Simulation summary

Q: What does r²SCAN with HSE06 band edges give for Dy replacing Sr (Dy_Sr) in Ba2SrWO6 (No. 12) (at the defect's most favorable μ limit) (remark: further charges may be stable)?
A: The formation energy at the VBM for charge state +1 is -4.02 eV.

Task: estimate the r²SCAN+rVV10 result for P4/nmm CaHI(001) on P63/mmc MoSe2(0001).
Answer: work per unit area to separate the interface into two free surfaces 0.246 J/m^2, shortest distance across the interface 3.87 Å and interface dipole potential -0.0309 eV

Q: What does r2SCAN give for molybdomenite (lead selenite)?
A: The electron density-of-states effective mass is 0.60 m₀, the valence-band DOS effective mass is 3.30 m₀, the minimum energy separation to the next conduction band for states near the CBM is 0.42 eV, the effective electron mass mn* in the direction of lowest mass is 0.43 m₀, the electron effective mass in the heaviest direction is 1.18 m₀ and the energy of the lowest opposite-spin conduction state above the conduction band minimum is 0.00 eV.

Task: estimate the r2SCAN result for Sc2NiRhAl4 (No. 38).
Answer: Sc-3d N(EF) per eV per Sc atom 0.92, Ni-3d N(EF) per eV per Ni atom 0.34, Rh-4d N(EF) per eV per Rh atom 0.32 and Al-3p N(EF) per eV per Al atom 0.39

Q: What does the Bethe-Salpeter equation for an X-ray absorption spectrum (on r²SCAN's bands) give for Cs(OF2)(PF6) (P-1)?
A: The Bethe–Salpeter O 1s photoabsorption cross section at the lowest-energy peak is 10.93 Mb.

Task: estimate the HSE06 result for Ag2AuF6 (No. 14).
Answer: computed band gap Eg 0.27 eV

Task: estimate the r2SCAN result for Na3BiMg2O6 (No. 12).
Answer: cV(298 K) 0.570 J/(g K)

Task: estimate the r2SCAN result for Sr2CuGe3 (Fmmm).
Answer: Vzz(Cu) 4.50 ×10²¹ V/m², copper electric field gradient (EFG) asymmetry parameter 0.03, Cu quadrupolar coupling constant CQ (absolute value) 23.9 MHz and Cu NQR frequency ν_NQR (highest line) 12.0 MHz

Task: estimate the r²SCAN+rVV10 result for Mn2SnS6 (No. 12) (temperature: 600 K).
Answer: κ-weighted median phonon group velocity for transport along the least conductive direction 1.5 km s⁻¹ and median phonon lifetime (heat-carrying modes, minimum-κ direction) 29 ps

Q: What does r²SCAN+rVV10 with HSE06 band edges give for P replacing As (P_As) in orthorhombic silicon diarsenide (No. 55) (Wyckoff site 4g, x = 0.17, y = 0.29, z = 0, growth conditions minimizing the defect's E_form)?
A: The midgap formation energy is -0.05 eV.

As measured, FeCr2S4 (Fd-3m) has a formation enthalpy of -488 kJ/mol (at 298 K, by galvanic cell measurements).
Task: estimate the OFR2 result for spinel FeCr2S4 (Fd-3m).
Answer: formation enthalpy -0.76 eV atom⁻¹

Task: estimate the r2SCAN result for LaAu2In2 (No. 139).
Answer: modulus of elasticity in shear 24.6 GPa, E-modulus 67.5 GPa, ν 0.37, calculated density 10.5 g cm⁻³, bulk modulus under hydrostatic loading 87.4 GPa and universal anisotropy 0.31

Q: What does PBEsol+D3(BJ) give for Cu2BrI (P42cm)?
A: The volume per atom is 23.4 Å³/atom.

Q: What does r2SCAN give for GdZn3N3 (No. 194)?
A: The hull distance is 0.0 meV atom⁻¹, the cohesive energy of the solid is 3.83 eV atom⁻¹ and the calculated density is 7.49 g cm⁻³.

Q: What does r²SCAN+DMFT at 600 K with no U on the anions and a fixed double counting give for NiMn2Te4 (No. 227) (double counting: fixed, kelvin: 600, wavelength: 532)?
A: The energy gap of the paramagnetic phase in the DMFT optical-response calculation is 0.0 eV, the 532 nm optical reflectivity within DMFT is 48 %, the DMFT absorption coefficient at 532 nm is 60.8 per μm, the DMFT optical spectral weight below 0.5 eV relative to band theory is 101 %, the solar absorptance αs of the smooth metallic surface (DMFT) is 46 % and the light transmittance τv (metal film, thickness 10 nm, DMFT) is 35 %.

Q: What does r²SCAN+rVV10 give for HfFeGa5 (No. 123)?
A: The formation enthalpy is -0.28 eV atom⁻¹.